* Sc<sub>3</sub>Rh<sub>2</sub>Pt (space group P4/mmm, no. 123), -3% equibiaxial strain in (001), other strain components zero: PBEsol+DMFT Sommerfeld coefficient 5.772 mJ/(mol K²)
* Co<sub>4</sub>Al<sub>3</sub>Si (space group P4/mmm, no. 123): PBEsol+DMFT Sommerfeld coefficient 23.440 mJ/(mol K²)
* CoNi<sub>2</sub>Cu<sub>2</sub>(10-10) surface (space group P-3m1, no. 164), slab thickness = 8.6 Å: PBEsol+DMFT Sommerfeld coefficient 76.80 mJ/(mol K²)
* TiPt<sub>2</sub>Al<sub>4</sub> (space group R-3m, no. 166): PBEsol+DMFT Sommerfeld coefficient 21.749 mJ/(mol K²)
* NbS2 (space group R-3m): PBEsol+DMFT Sommerfeld coefficient 5.103 mJ/(mol K²) [measured: NbS2 (P63/mmc): Sommerfeld coefficient = 18.39 mJ/(mol K²) (below 10 K, from the heat capacity, on a polycrystal)]
* LaFeGe3 (space group I4mm), -2.25% biaxial strain in the (001) plane: PBEsol+DMFT Sommerfeld coefficient 6.250 mJ/(mol K²)
* Mo2Pt4Ni3 (space group C2/m): PBEsol+DMFT Sommerfeld coefficient 16.650 mJ/(mol K²)
* Hf<sub>4</sub>Mn<sub>2</sub>Fe<sub>5</sub>Co (space group C2/m, no. 12): PBEsol+DMFT Sommerfeld coefficient 67.20 mJ/(mol K²)
* Co<sub>2</sub>NiCu (space group P2<sub>1</sub>/m, no. 11), -1.5% strain applied along the [100] axis: PBEsol+DMFT Sommerfeld coefficient 73.60 mJ/(mol K²)
* CrV<sub>2</sub>CN<sub>2</sub> (space group Fmmm, no. 69), +1% equibiaxial strain in (001), other strain components zero: PBEsol+DMFT Sommerfeld coefficient 22.038 mJ/(mol K²)
* VPd<sub>3</sub> (space group Pm-3m, no. 221), (001) biaxial strain, ε = +0.5%: PBEsol+DMFT Sommerfeld coefficient 75.12 mJ/(mol K²)
* MoNbAl<sub>2</sub> (space group P4/mmm, no. 123): PBEsol+DMFT Sommerfeld coefficient 7.192 mJ/(mol K²)
* Hf<sub>5</sub>TaVC<sub>3</sub> (space group P3m1, no. 156): PBEsol+DMFT Sommerfeld coefficient 37.77 mJ/(mol K²)
* Zr<sub>2</sub>Ti<sub>2</sub>CN<sub>3</sub> (space group R3m, no. 160): PBEsol+DMFT Sommerfeld coefficient 7.296 mJ/(mol K²)
* Fe<sub>3</sub>Si<sub>4</sub>(010) surface (space group C2/m, no. 12), slab thickness = 3.6 Å: PBEsol+DMFT Sommerfeld coefficient 157.99 mJ/(mol K²)
* BaZrPd<sub>2</sub>Sb<sub>2</sub> (space group P-3m1, no. 164), (0001) biaxial strain, ε = -3%: PBEsol+DMFT Sommerfeld coefficient 5.724 mJ/(mol K²)